Calculated properties

r2SCAN, from the optical spectrum gives RuIrP (space group F-43m) a plasma frequency ωp of the free electrons of 8.24 eV.
r2SCAN gives Li4SnS4 (space group I-4) a formation energy from the elements of -1.17 eV per atom.
In experiments on BP (F-43m), the smallest direct gap is 4.25 eV (film, photo- and electroreflectance). HSE06 predicts that wurtzite BP (space group P63mc) has a theoretical direct band gap of 3.639 eV.
PBE gives Cs₃GdI₆ (space group R3̄m) a density of 2.94 g/cm3, a ΔE vs. competing phases of 32 meV atom⁻¹ and a cohesive energy of 2.90 eV per atom.
PBEsol+DMFT at 600 K with U = 5.7 eV, paramagnetic gives Pr2Ti2O3Se2 (space group I4/mmm) (u: 5.7, double counting: following, kelvin: 600) (remark: 4f levels left out; 4f moments left out) a paramagnetic DMFT band gap of 0.0 eV, a m*/m_band (DMFT) of 2.1, a DMFT Sommerfeld coefficient per mole of formula units of 21.5 mJ/(mol K²), a max. long-lived local moment mz (DMFT, PM phase) of 0.8 μ_B and a maximum root-mean-square z component of the instantaneous local moment in DMFT of 1.66 μ_B.
r2SCAN predicts that MgPdAl (space group P4/nmm) has a total solar absorptance of a smooth, flat surface of 22 %, a plasmonic figure of merit −ε′/ε″ at 800 nm of 1.06, an optical reflectance for 800 nm light of 80 %, a daylight transmittance at a film thickness of 10 nm of 33 %, a ΔR between polarizations at 800 nm of 3 points and an ωp,mid/ωp,max (principal values) of 1.
r2SCAN gives Hf₃TaAg₂ (space group P4mm) a cell volume per atom of 19.7 Å³ per atom.
r2SCAN+U gives Cr₄B₆O₁₅ (space group R3) a formation energy from the elements of -2.52 eV per atom.
As measured, NaF (Fm-3m) at ambient pressure has a band gap of 11.5 eV (approximate value). HSE06@PBE gives rocksalt NaF (space group Fm3̄m) (under an applied pressure of 3 GPa) a theoretical bandgap energy of 8.84 eV.
PBEsol gives TiTaNbAl₅ (space group P4/mmm) a softest optical mode frequency at q = 0 (negative if unstable) of 136.2 cm⁻¹.
r2SCAN predicts that KGdGeTe4 (space group P21) has a cell volume per atom of 36.2 Å³ per atom.
PBE+U predicts that LaAc₃Fe₄O₁₂ (space group Pm) has a cell volume per atom of 12.9 Å³ per atom.
When TiF3 (R-3c) is measured, the volume is 14.53 Å³/atom (diffraction). r2SCAN+U predicts that TiF3 (space group C2/c) has a cell volume per atom of 13.9 Å³ per atom.
r2SCAN predicts that HfClF₃ (space group I4mm) has a formation energy from the elements of -3.49 eV per atom.
r2SCAN+rVV10 predicts that LiAg₂ (space group P3̄m1) has a density of 7.59 g/cm3, a ΔE vs. competing phases of 40 meV atom⁻¹, a cohesive energy of 2.72 eV per atom and a D(EF) of 0.28 per eV per atom.
PBEsol predicts that β-Sn (+0.8% biaxial strain parallel to (001)) has an ab-plane ρ × λ of 7.841 10⁻¹⁶ Ω m², a c-axis resistivity–mean free path product of 9.050 10⁻¹⁶ Ω m² and a mean in-plane stress (negative in compression) of 0.567 GPa.